Simulation summary

[DFT-r2SCAN] LiBaVO4 [#82]: static dielectric constant = 8.5
[DFT-r2SCAN] NaMgF3 [R3c]: static dielectric constant = 7.2
[DFT-r2SCAN] Li3VS4 [#121]: static dielectric constant = 8.7
[DFT-PBEsol] NaCl-type calcium sulfide, at 2 GPa: static dielectric constant = 11.1; vs expt.: CaS (Fm-3m) at ambient pressure: static permittivity 9.3
[DFT-r2SCAN] sulvanite-type copper tantalum selenide: static dielectric constant = 6.8
[r2SCAN+rVV10] GeS [P213]: static dielectric constant = 15.6; vs expt.: GeS (Pnma): static permittivity 25.1 (along c)
[DFT-PBEsol] diamond cubic Si [Fd-3m]: static dielectric constant = 13.4; vs expt.: static permittivity 11.8 (298 K)
[DFT (LDA)] AlGaO3 [#161], (0001)-plane biaxial strain: +1.2%: static dielectric constant = 12.4
[DFT-PBE] ordered Ge0.5Si0.5O2 [#65], at the lattice parameters of HfSiO4 (remark: doubtful): static dielectric constant = 105.5
[DFT-PBEsol] ordered In0.4Al0.6P [#44], (100)-plane biaxial strain: +1% (remark: doubtful): static dielectric constant = 11.9
[DFT-r2SCAN] NaRaCoH6 [F-43m]: static dielectric constant = 10.6
[r2SCAN+rVV10] LiTlTe [#216]: static dielectric constant = 41.9